Computed values

Q: What does r2SCAN+rVV10 give for barium zirconium selenide (BaZr₄Se₈) (R3̄m)?
A: The 5p orbital population per Ba atom (occupied states) is 6.0, the mean energy of the filled barium 5p states measured from the Fermi level is -14.14 eV, the 4d orbital population per Zr atom (occupied states) is 2.8, the 4p orbital population per Se atom (occupied states) is 4.6 and the mean energy of the filled selenium 4p states measured from the Fermi level is -3.66 eV.

Task: estimate the r2SCAN+rVV10 result for the trigonal tin disulfide (0001)/trigonal zirconium diselenide (0001) interface.
Answer: interfacial work of separation 0.296 J/m², shortest nearest-neighbour distance across the interface 3.75 Å and interfacial dipole -0.00185 eV

Q: What does r2SCAN+rVV10 give for manganese selenide (MnSe₂) (R3̄m)?
A: The magnetization is 0.54 T and the spin polarisation P(E_F) is 92 %.
Experiment gives MnSe2 (P-3m1) a saturation moment per atom of 1.3 μB (monolayer, film, approximate, MBE-grown on GaSe-seeded GaAs).

Q: What does r2SCAN+U give for Sr2CoWO6 (C2/m)?
A: The hole effective mass at 27° from the c* axis is 3.1 mₑ, the b-axis hole effective mass is 4.1 mₑ and the m_h* at 7° from [101̄] is 22 mₑ.

Q: What does r²SCAN give for the Sc-Fe compound ScFe₅ (P6/mmm) (+1.5% shear strain between [1-100] and [11-20])?
A: The average nearest-neighbor distance is 2.507 Å, the smallest first-neighbour distance of iron is 2.439 Å and the longest center-to-vertex distance in the Fe coordination polyhedron is 2.482 Å.

Q: What does r2SCAN+U give for potassium barium vanadium fluoride (KBaVF₆) (P3m1)?
A: The calculated direct band gap is 1.88 eV.

Q: What does r2SCAN+U+rVV10 give for CsSrTiBr6 (P1)?
A: The magnetic moment is 0.11 μ_B/atom.

Q: What does r²SCAN give for the (1 1 1) face of strontium tin oxide (Sr₃Sn₂O₇) (Cmcm) (outermost layer a half-occupied layer of Sr, subsurface O)?
A: The surface energy per unit area is 1.17 J/m².

Q: What does r²SCAN give for Sr2Ag2ZrS5 (C2/m)?
A: The energy above hull (E_hull) is 13 meV/atom, the crystal binding energy relative to isolated atoms is 4.54 eV per atom and the mass per unit volume is 4.73 g cm⁻³.

Task: estimate the r²SCAN result for strontium phosphide (SrP₃) (C2/m).
Answer: average Bader charge of Sr 1.47 e and average Bader charge of P -0.49 e

Task: estimate the r²SCAN result for the La-Zn-In compound La₃ZnIn (Cmcm) (remark: metallic, and in good metals electrons carry most of the heat).
Answer: ratio of bulk modulus to shear modulus 1.98, speed of sound (longitudinal) 3.19 km s⁻¹, shear wave velocity 1.75 km s⁻¹, v_m 1.95 km s⁻¹, Debye temperature (Θ_D) 185 K and minimum lattice thermal conductivity 0.38 W m⁻¹ K⁻¹

Task: estimate the HSE result for a complex of a silicon-for-germanium substitution and a germanium vacancy in rutile GeO₂ (remark: the host may rearrange around Si_Ge–v_Ge(0); Si_Ge–v_Ge can rearrange into a lower defect; v_Ge(0) can rearrange into a lower defect; the host may rearrange around v_Ge(0); v_Ge can rearrange into a lower defect).
Answer: pairing energy (> 0 is attractive) for neutral defects -0.06 eV

Q: What does r2SCAN+U give for magnesium manganese oxide (MgMn₂O₄) (Cc)?
A: The elastic constant C46 is -19.7 GPa.

Q: What does r²SCAN give for gamma''-NbNi₃ (I4/mmm) (at 300 K)?
A: The force from third-order IFCs as % of that from second-order IFCs at classical thermal displacements is 14, the four-phonon share of heat-carrying phonon scattering in per cent is 15 and the coherences' conductivity κ_C as a percentage of total lattice thermal conductivity is 1.

Q: What does HSE give for triclinic CaSi₂O₅?
A: The calculated direct band gap is 7.18 eV and the calculated band-gap energy (incl. SOC) is 6.94 eV.

Task: estimate the r²SCAN result for a tin-for-aluminum substitution (8-fold site) in Nb-Rh-Al compound NbRh₂Al₃ (P4/mmm) (1 in 12).
Answer: unit cell dimension a 2.970 Å, lattice parameter c 9.985 Å, average of the 8 shortest interatomic distances from the doping site 2.644 Å and ΔV_atom/V_atom 2.288 %

Q: What does r²SCAN give for TiW6Cr (P4/mmm)?
A: The shear elastic modulus is 125 GPa, the elastic modulus is 326 GPa, the Poisson's ratio (μ) is 0.31, the mass per unit volume is 16.3 g cm⁻³, the bulk modulus −V(∂P/∂V) is 283 GPa and the universal anisotropy index (5G_V/G_R + K_V/K_R − 6) is 0.07.

Task: estimate the HSE result for barium hafnium nitride (BaHfN₂) (I4̄2d).
Answer: calculated min. direct gap 3.143 eV
When BaHfN2 (P4/nmm) is measured, the smallest direct gap is 2.18 eV (298 K, diffuse reflectance).

Task: estimate the r2SCAN+rVV10 with HSE06 band edges result for tetragonal molybdenum dioxide (001) deposited on monoclinic lanthanum oxyorthosilicate (101̄) (remark: this method failed a lab check: a barrier's change between two metals on one substrate).
Answer: n-type Schottky barrier height 3.19 eV and p-type Schottky barrier height 3.05 eV

Task: estimate the r²SCAN result for magnesium cadmium zinc sulfide (Mg₂CdZnS₄) (Amm2).
Answer: lowest zone-center optical phonon frequency (negative if imaginary) 51.17 cm⁻¹, average lattice thermal conductivity at 300 K 9.479 W m⁻¹ K⁻¹ and average lattice thermal conductivity of the isotopically pure crystal at 300 K 9.810 W m⁻¹ K⁻¹

Q: What does r²SCAN give for scandium zirconium oxide (Sc₄Zr₃O₁₂) (P1)?
A: The frequency ω of the strongest infrared-active mode is 370 cm⁻¹, the highest infrared intensity among the vibrational modes is 1683 km/mol, the total infrared absorption intensity is 22645 km/mol and the max. polar LO freq. is 760 cm⁻¹.

Q: What does r2SCAN with HSE06 band edges give for a manganese-for-copper substitution in strontium lutetium copper sulfide (SrLuCuS₃) (Cmcm) (in the growth that favours it most) (remark: further charges may be stable)?
A: The defect formation energy at the valence band maximum (q = -1) is 3.97 eV.

Q: What does r2SCAN+rVV10 with HSE06 band edges give for an arsenic antisite on the phosphorus site in In₄As₃P (P4̄3m) (in the growth that favours it most)?
A: The ΔH_f (E_F = E_VBM + E_g/2) is 0.00 eV.

Task: estimate the DD-RSH-CAM result for a nitrogen-for-selenium substitution in BaLaAuSeS₂ (Cmcm).
Answer: E(0/-1) - E_VBM 0.80 eV and E_CBM - E(0/-1) 1.92 eV